Within PBEsol, C1 Mo2 N2 Nb1 (P-6m2) ((11-20) plane strained biaxially by -0.5%) is found to have an out-of-plane strain ε_⊥ for the (11-20) orientation of 0.284 %.

Li2ZnGeO4 (Pc) (element: Ge) was studied in r2SCAN+rVV10, harmonic, where its square root of the one-axis MSD of germanium atoms at 298 K from vdW-corrected r²SCAN equals 0.072 angstrom.

Within PET-OMAD-S (machine-learned potential), WC-type MoP (P = 6 GPa) is found to have a mean atomic volume of 13.7 A^3/atom. Measurements on MoP (P-6m2) at ambient pressure find a volume of 14.35 Å³/atom (diffraction).

Within HSE06, Cl6 Cu2 Ti1 (P-3) is found to have a computed VBM–CBM gap of 1.88 eV.